{"formula": "NH₄AlBr₄", "sg": "I4₁/a, #88", "xc": "HSE06", "calculated band-gap energy [eV]": 5.25}
{"formula": "rutile VO₂", "xc": "vdW-DF-cx", "calculated band-gap energy [eV]": 0.00, "lab value": "VO2 (monoclinic M1, P21/c): optical gap 0.6 eV (insulating phase)"}
{"formula": "FeSi-type RuSi", "xc": "HSE06", "calculated band-gap energy [eV]": 0.75, "lab value": "band gap 0.26 eV (electrical transport)"}
{"formula": "LiPbSbS3", "sg": "P21/m", "xc": "HSE06", "calculated band-gap energy [eV]": 1.37}
{"formula": "AlScPAs", "sg": "Cm, #8", "xc": "MS2", "calculated band-gap energy [eV]": 1.53}
{"formula": "Ru₅FeSi₄", "sg": "P4/mmm, #123", "xc": "mBEEF", "remark": "not the ground state", "calculated band-gap energy [eV]": 0.00}
{"formula": "Bi₂InMg₉", "sg": "P4/mmm, #123", "xc": "r2SCAN", "calculated band-gap energy [eV]": 0.00}
{"formula": "Zn₂CdMgO₄", "sg": "P3m1, #156", "xc": "HSE06@PBE", "calculated band-gap energy [eV]": 1.97}
{"formula": "Al₂Ga₂As₃Sb", "sg": "C2, #5", "xc": "HISS", "calculated band-gap energy [eV]": 1.88}
{"formula": "LaAlIn2O6", "sg": "R-3", "xc": "GW (G0W0@r2SCAN)", "calculated band-gap energy [eV]": 4.34}
{"formula": "AlK₃F₆", "sg": "I4/mmm, #139", "xc": "r2SCAN0", "calculated band-gap energy [eV]": 8.86}
{"formula": "Ir₂W₅B₁₄", "sg": "P2₁/m, #11", "xc": "HSE06", "calculated band-gap energy [eV]": 0.00}